epsilon-titanium dihydride (No. 139), pressure: 5 GPa by GGA-PBEsol -> ab-plane electron-phonon resistivity at room temperature 20.41 micro-ohm cm, c-axis resistivity due to electron-phonon scattering at room temperature 18.59 micro-ohm cm, total EPC strength λ 0.227, electronic mean free path ℓ at room temperature 8.659 nm [experiment: TiH2 (Fm-3m) at ambient pressure: resistivity 71 μΩ cm (polycrystal, 298 K, AC impedance at 10 Hz)]